When La2Pt3 (space group Cmce, orthorhombic) is calculated with DFT-r2SCAN, the mean Bader charge (La) is 1.53 e and the mean Bader charge (Pt) is -1.02 e.
We ran PBEsol+SOC on CuBi2CrO6 (space group C2/m, monoclinic) and found that its density of states within about 0.2 eV of the Fermi level is 0.515 states/eV per atom, its largest spin moment on one atom is 1.937 μB and its largest orbital moment on one atom, in size is 0.035 μB.
We ran r2SCAN+rVV10 on NaBiMgSe3 (space group P2_1/m, monoclinic) and found that its electrons per atom (filled shells, Bi 6s) is 2.0, its band centre from the valence band top (filled shells, Bi 6s) is -10.06 eV, its electrons per atom (filled shells, Bi 6p) is 2.3, its electrons per atom (filled shells, Se 4p) is 5.0 and its band centre from the valence band top (filled shells, Se 4p) is -2.00 eV.
We ran DFT-HSE06 on KSrCrF6 (space group P-31c, trigonal) and found that its computed least direct gap is 6.02 eV.
We ran r2SCAN+rVV10 on I4/mmm ZrH2(101) on P-3m1 SrMg2Bi2(10-11) and found that its shortest distance across is 2.09 Å and its interface dipole is 0.694 eV.
We ran EAM (force field) on PtPd2Cu (space group P4/mmm, tetragonal) and found that its shear modulus (Hill average) is 62.29 GPa, its Young's modulus (Hill average) is 170.4 GPa, its elastic constant C11 is 264.8 GPa, its elastic constant C12 is 191.9 GPa, its elastic constant C13 is 189.8 GPa and its elastic constant C33 is 260.6 GPa.
When SrZn(SeO4)2 (space group R-3) is calculated with DFT-r2SCAN, the strongest infrared line is 853 cm-1, the strongest infrared line's intensity is 1906 km/mol, the total infrared intensity is 5011 km/mol and the highest polar longitudinal frequency is 915 cm-1.
When a (01-11) slab of TiCrAs2 (space group P-3m1, trigonal) (Cr-terminated, with 2 As beneath) is calculated with DFT-r2SCAN, the tensile surface stress averaged over directions is -0.2 N/m.
We ran DFT-r2SCAN on La3Co2Sn3 (space group C2/m, monoclinic) and found that its shear modulus is 30.4 GPa, its Young's modulus is 78.6 GPa, its Poisson ratio is 0.29, its density is 7.45 g/cm³, its hydrostatic bulk modulus is 59.7 GPa and its universal anisotropy index is 1.5.
We ran BEEF-vdW on Nb2CrCo (space group P4/mmm, tetragonal) and found that its density of states within about 0.4 eV of the Fermi level is 1.028 states/eV per atom.
We ran DFT-HSE06 on Zr2PtNiSi2 (space group R3m, rhombohedral) (remark: doubtful: it includes the strain energy of another functional's geometry) and found that its formation energy is -1.05 eV per atom.
We ran r2SCAN+rVV10 on P63/mmc BaAgSb(0001) on P-3m1 HfSe2(0001) and found that its work of separation is 0.65 J/m², its shortest distance across is 3.18 Å and its interface dipole is -3.26 eV.
When a neutral Li interstitial in SrBi2O6 (space group P63/mcm) (36-atom cell) is calculated with MS0 (remark: doubtful), the computed widest gap near the Fermi level is 1.403 eV. As measured, undoped SrBi2O6 (P-31m) has an optical gap of 1.93 eV (diffuse reflectance).
When the Sr0.5Ba0.5TiO3/Pb0.5Ba0.5TiO3 interface (substrate: Pb0.5Ba0.5TiO3(001)) is calculated with a dielectric-dependent hybrid+SOC (remark: this method failed a lab check: barrier for electrons), the electron barrier from the first layer into the second is -0.054 eV.
We ran DFT-r2SCAN on a (110) slab of NbRuNiAl (space group F-43m, cubic) (10.7 Å thick layer) and found that its mean distance to the nearest neighbour is 2.552 Å, its distance between the film's outermost nuclei is 8.676 Å and its shortest distance between two atoms is 2.454 Å.
When holes in CaHfSiO5 (space group C2/c, monoclinic) is calculated with r2SCAN+SOC, the Seebeck coefficient at 900 K (doping 1e+18 per cm³) is 804 μV/K, the Seebeck coefficient at 900 K (doping 1e+19 per cm³) is 606 μV/K, the Seebeck coefficient at 900 K (doping 1e+20 per cm³) is 407 μV/K and the Seebeck coefficient at 900 K (doping 1e+21 per cm³) is 210 μV/K.
We ran r2SCAN+rVV10 on YbMg2Sb2 (space group P-3m1, trigonal) and found that its plasma frequency is 0.64 eV, its rms Fermi velocity is 1.97 ×10⁵ m/s, its resistivity times mean free path is 352 ×10⁻¹⁶ Ω m², its lowest plasma frequency is 0.34 eV, its highest plasma frequency is 0.74 eV and its resistivity times mean free path along best axis is 278 ×10⁻¹⁶ Ω m².
When SrBO3 (space group P1, triclinic) (fixed BaBO3 cell) is calculated with HSE06+BSE, the binding energy of the lowest direct exciton is 3.693 eV and the energy of the lowest bright exciton is 4.698 eV.
We ran HSE06+D3 on a two-dimensional crystal of TeSe2 (space group C2/m, monoclinic) (2-layer slab) and found that its cleavage energy is 0.23 J/m².
We ran PBEsol, with HSE06's band energies on ilmenite-type MgTiO3 and found that its acoustic phonons' share of the holes' resistance, to the nearest 5% is 15 %, its momentum relaxation time of holes is 6 fs, its hole mobility along c, where the crystal is tetragonal, trigonal or hexagonal is 2 cm²/(V s), its hole mobility from full matrix elements, along the best axis is 3 cm²/(V s), its size of the Seebeck coefficient with 10¹⁸ holes per cm³, by that model is 750 μV/K and its holes' density-of-states mass on HSE06's bands is 11.88 mₑ.
When Na4LiV3O8 (space group C2/m, monoclinic) is calculated with r2SCAN+U, the net magnetic moment is 0.00 μB per atom.
When Sr2LaFeRu2O9 (space group P-3m1) is calculated with MACE-MPA-0 (machine-learned potential), the highest zone-centre vibration of the computed cell is 711.7 cm⁻¹.
We ran DFT-r2SCAN on a (001) slab of NiIr (space group C2/m, monoclinic) (Ni-terminated, with Ir beneath) and found that its surface energy is 2.65 J/m².
We ran DFT-r2SCAN on Cs4Pu3Si4O17 (space group C2/m, monoclinic) and found that its computed least direct gap is 0.39 eV and its computed band gap with spin-orbit coupling is 0.29 eV.
We ran DFT-r2SCAN on coesite (SiO2) (space group C2/c, monoclinic) and found that its bulk over shear modulus is 1.69, its longitudinal sound speed is 8.06 km/s, its transverse sound speed is 4.64 km/s, its mean sound speed is 5.15 km/s, its Debye temperature is 680 K and its minimum lattice thermal conductivity is 1.9 W/(m K). When it is measured, the longitudinal speed of sound is 8.19 km/s (Voigt-Reuss-Hill average of measured elastic constants), the transverse speed of sound is 4.59 km/s (Voigt-Reuss-Hill average of measured elastic constants), the mean speed of sound is 5.042 km/s (measured elastic constants) and the Debye temperature is 676 K (from elastic constants, from Voigt-Reuss-Hill speeds of measured elastic constants).
When SnO (space group Pmn2_1, orthorhombic) is calculated with DFT-HSE06 (remark: doubtful), the hole mass (harmonic mean over directions) is 0.685 m_e.
We ran DFT-r2SCAN on La4GaCBi (space group Cmcm, orthorhombic) and found that its absorption of a small sphere in water (400 to 700 nm) is 16 μm²/μm³ and its absorption of a small sphere in water (700 to 1350 nm) is 6.1 μm²/μm³.
We ran MACE-MPA-0 (machine-learned potential) on CdCu7O8 (space group P3m1, trigonal) and found that its bulk modulus is 120 GPa.
We ran r2SCAN+rVV10 with HSE06 band edges on a Zn monovacancy in ZnAl2Te4 (space group I-4, tetragonal) (optimal growth conditions for forming the defect) (remark: further charges may be stable) and found that its formation energy with Fermi level at valence band top (charge -1) is 1.84 eV and its formation energy with Fermi level at valence band top (charge -2) is 2.82 eV.
When HfRh2Pt (space group P4/mmm) is calculated with DFT-r2SCAN, the shear modulus is 135 GPa, the Young's modulus is 344 GPa, the Poisson ratio is 0.27, the density is 15.7 g/cm³, the hydrostatic bulk modulus is 247 GPa and the universal anisotropy index is 0.31.
When Sr2CdTeO6 (space group P21/c) is calculated with r2SCAN shifted to the HSE06 gap, the refractive index at long wavelengths is 1.92, the electronic permittivity is 3.67, the refractive index at 589 nm is 1.95, the birefringence at long wavelengths is 0.009, the birefringence at 589 nm is 0.010 and the Abbe number is 32.
We ran a learned potential on non-crystalline SiAlOxNy (Si:Al = 88:12, O:N = 93:7) and found that its density is 2.313 g/cm³, its number density is 69.405 atoms/nm³ and its mean coordination of the cations is 4.001.